{"formula": "α-MoB2", "sg": "P6/mmm", "case": "at 16 GPa", "xc": "DFT (PBE)", "cell volume per atom [Å^3/atom]": 8.4, "measured": "MoB2 (P6/mmm) at ambient pressure: volume 8.36 Å³/atom (diffraction)"}
{"formula": "baryte (BaSO4)", "xc": "HSE06 hybrid DFT", "cell volume per atom [Å^3/atom]": 14.7, "measured": "volume 14.44 Å³/atom (diffraction)"}
{"formula": "TmPd4In3", "sg": "Im-3m", "xc": "DFT (PBE)", "cell volume per atom [Å^3/atom]": 18.7}
{"formula": "Li2PtSb", "sg": "F-43m", "xc": "r2SCAN meta-GGA", "cell volume per atom [Å^3/atom]": 15.7}
{"formula": "Ca6SiN2Se", "sg": "R32", "xc": "HSE06 hybrid DFT", "cell volume per atom [Å^3/atom]": 21.7}
{"formula": "LaY3P4", "sg": "R-3m", "xc": "r²SCAN+rVV10", "cell volume per atom [Å^3/atom]": 24.3}
{"formula": "In2AlF9", "sg": "P321", "xc": "r2SCAN meta-GGA", "cell volume per atom [Å^3/atom]": 15.4}
{"formula": "ordered Mg0.5Zn0.5Te", "sg": "P-4m2", "xc": "PET-OMAD-S (machine-learned potential)", "cell volume per atom [Å^3/atom]": 30.6}
{"formula": "BiIBrCl", "sg": "Pnma", "xc": "r²SCAN+D3", "cell volume per atom [Å^3/atom]": 36.8}
{"formula": "NbO", "sg": "Pm-3m", "case": "at 6 GPa", "xc": "DFT-LDA", "cell volume per atom [Å^3/atom]": 11.6, "measured": "NbO (Pm-3m) at ambient pressure: volume 12.44 Å³/atom (diffraction)"}
{"formula": "B2 RuAl", "case": "-2% biaxial strain in the (001) plane", "xc": "DFT (PBEsol)", "cell volume per atom [Å^3/atom]": 12.9, "measured": "unstrained RuAl (Pm-3m): volume 13.39 Å³/atom (diffraction)"}
{"formula": "CuAuH2S2", "sg": "Cmme", "xc": "r²SCAN+D4", "cell volume per atom [Å^3/atom]": 16.5}
{"formula": "zinc-blende AlP", "case": "+3% biaxial strain in the (001) plane", "xc": "GFN1-xTB (tight binding)", "cell volume per atom [Å^3/atom]": 22.1}
{"formula": "Ca(BF4)2", "sg": "P21", "xc": "r2SCAN meta-GGA", "cell volume per atom [Å^3/atom]": 13.0, "measured": "Ca(BF4)2 (Pbca): volume 12.56 Å³/atom (diffraction)"}
{"formula": "NdTe2Se", "sg": "Cmcm", "xc": "optB86b-vdW", "cell volume per atom [Å^3/atom]": 28.9, "measured": "volume 28.31 Å³/atom (diffraction)"}
{"formula": "Li5Cu3Co2O10", "sg": "R-3m", "xc": "r²SCAN+U", "cell volume per atom [Å^3/atom]": 8.3}